low-temperature monoclinic BiBaO₃ (P2₁/c), 300 K; r2SCAN meta-GGA; lattice thermal conductivity (a) 1.3 W/(m K); lattice thermal conductivity (b) 1.2 W/(m K); lattice thermal conductivity (c) 1.2 W/(m K) [experiment: BiBaO3 (C2/m): thermal conductivity 1.8 W/(m K) (single crystal, 300 K, 3-omega method), thermal conductivity 1.2 W/(m K) (polycrystal, 300 K, steady state)]
AlKAs₂O₇ (P1̄), 600 K; r2SCAN meta-GGA; lattice thermal conductivity 1.4 W/(m K); isotopically pure lattice thermal conductivity 1.4 W/(m K); lattice thermal conductivity in 100 nm grains 1.4 W/(m K); lattice thermal diffusivity 0.52 mm²/s; isochoric heat capacity 2.77 MJ/(m³ K); heat capacity weighted anharmonic linewidth percent of frequency 6.4
Ag2ScInO4 (P-3m1), at 600 K; r2SCAN meta-GGA; lattice thermal conductivity (a) 8.2 W/(m K); lattice thermal conductivity (b) 8.2 W/(m K); lattice thermal conductivity (c) 11 W/(m K)
Mg3N2 (R-3c), at 300 K; r2SCAN meta-GGA; lattice thermal conductivity (a) 16 W/(m K); lattice thermal conductivity (b) 16 W/(m K); lattice thermal conductivity (c) 17 W/(m K)